- melt-quenched amorphous Hf0.9La0.1O1.95: r2SCAN+rVV10 (remark: a learned potential made the glass) average Born effective charge of Hf 4.96 e, average Born effective charge of La 4.29 e, average Born effective charge of O -2.50 e
- LaIrSi-type BaPtAs, hole-type charge carriers: HSE06 + spin-orbit coupling Seebeck coefficient α for a doping density of 1e+18/cm³ at 900 K -4 uV/K, Seebeck coefficient α for a doping density of 1e+19/cm³ at 900 K -3 uV/K, Seebeck coefficient α for a doping density of 1e+20/cm³ at 900 K -1 uV/K, Seebeck coefficient α for a doping density of 1e+21/cm³ at 900 K 16 uV/K
- rhombohedral LiAuH2 (R-3m, no. 166), (11-20) surface, film thickness 14.1 Å: PBEsol calculated minimum direct band gap 0.580 eV
- C30H25BBr3N6Tl (R3): r2SCAN+rVV10 Br 4p PDOS per atom integrated over occupied states 5.0, bromine 4p band centre (filled states only, valence band top at zero) -2.70 eV
- tetragonal RbNaCu2F8 (I-4, no. 82): r2SCAN V/N 13.5 Å3/atom
- monoclinic Zr2TiNi4As4 (Pm, no. 6): r2SCAN formation energy from the elements -0.80 eV per atom
- amorphous In38Sn34W18Si10 oxide: r2SCAN+rVV10 (remark: a learned potential made the glass) clamped-ion relative permittivity 3.98, static permittivity εs 14.0
- tetragonal Si7C (I-42m, no. 121), under 5 GPa pressure: r2SCAN lowest ω_opt(Γ) (< 0 if imaginary) 175.0 cm^-1, isotropic average of the lattice thermal conductivity tensor at room temperature 103.3 W m-1 K-1, phonon thermal conductivity κph in the plane normal to c at room temperature 108.3 W m-1 K-1, κL along the c axis at room temperature 93.48 W m-1 K-1, directionally averaged lattice thermal conductivity at room temperature without isotope scattering 109.2 W m-1 K-1
- melt-quenched amorphous O0.7143Ta0.2857, Nb_Ta, arithmetic mean over sites: r2SCAN (remark: the same calculation in HSE06 failed its lab check; a learned potential made the glass) (+/0) charge transition level above the VBM 0.07 eV, (0/-) charge transition level above the VBM 3.44 eV, (-/2-) charge transition level above the VBM 3.89 eV
- wurtzite BeSe (P63mc), interstitial Be: r2SCAN with HSE06 band edges zero-phonon line energy E_ZPL for capture of a hole by the defect with charge 0 2.42 eV, reorganization energy for hole capture by the q = 0 defect 1.82 eV, average phonon energy ⟨ħω⟩ for hole trapping at a defect of charge 0 36 meV, Huang–Rhys factor (lower bound) for hole capture in the 0 charge state 50.5, classical nonradiative hole-trapping barrier (defect charge 0 before capture) 0.05 eV
- monoclinic Sc5GaN6 (Cm, no. 8): PBEsol shear modulus (VRH average) 45.41 GPa, VRH-averaged elastic modulus E 123.9 GPa, highest zone-center phonon frequency of the computed cell 609.3 cm^-1, mixing enthalpy with respect to F-43m GaN and F-43m ScN 36.83 meV atom⁻¹, Poisson's ratio (Voigt–Reuss–Hill average) 0.364, aggregate compressional wave velocity VP 7.462 km s⁻¹
- B32 LiIn: PBE0 formation energy from the elements -0.35 eV per atom
- orthorhombic FeNiCo2Ge8 (Immm, no. 71): r2SCAN mean separation ⟨d⟩ between nickel and its 6 closest neighbors 2.360 angstrom
- tetragonal Ga2TeSe4 (I4/m, no. 87), V_Te, in the growth limit that most favours this defect: r2SCAN+rVV10 with HSE06 band edges formation energy ΔEf with the Fermi level at the center of the bandgap 0.63 eV
- Bi2O2(SeO4) (Ccce): r2SCAN K/μ 2.62, vl 4.58 km s⁻¹, transverse elastic wave velocity vt 2.30 km s⁻¹, vm 2.58 km s⁻¹, θD 319 K, minimum lattice thermal conductivity 0.88 W m-1 K-1
- orthorhombic HfO2 (Pca21, no. 29), Sr_Hf: HSE06 total magnetic moment in charge state 0 0 μ_B, total magnetic moment in charge state -2 0 μ_B
- melt-quenched amorphous SiLaOxNy (Si:La = 69:31, O:N = 75:25): r2SCAN+rVV10 (remark: a learned potential made the glass) dens. 3.997 g/cm^3, modulus of elasticity 92.346 GPa, cation coordination number (mean) 4.923, average distance between bonded atoms 2.049 angstrom, ΔE_form -2.732 eV per atom
- orthorhombic LiCaN (Pnma, no. 62): r2SCAN formation energy from the elements -0.78 eV per atom [experimental value: formation enthalpy = -217 kJ/mol (powder, high-temperature oxide melt drop solution calorimetry)]
- orthorhombic W2IrPt (Pmmm, no. 47): r2SCAN+SOC electronic density of states near the Fermi level (within about 0.2 eV) 0.525 states/eV per atom, average band velocity magnitude at EF 4.710 10⁵ m/s, total-energy difference E − E_Pmm2 38.43 meV atom⁻¹
- vertical HgI2/InSe heterostructure of monolayers: r2SCAN+rVV10 Eb 9.20 meV/Å^2, d_int 3.56 angstrom, interface dipole 0.0117 eV
- La2ZnO4 (P42/ncm): r2SCAN+U bulk modulus B 133 GPa
- orthorhombic ScHf2CuAu2Zn3 (Amm2, no. 38): r2SCAN calculated band gap 0.00 eV
- triclinic Cu4O(SeO3)3 (P-1, no. 2): r2SCAN me* 9.60 m_e
- α-quartz SiO2, C_Si–Hf_Si center: r2SCAN (remark: C_Si–Hf_Si can rearrange into a lower defect) metastable (0/-) charge transition level above the VBM 5.86 eV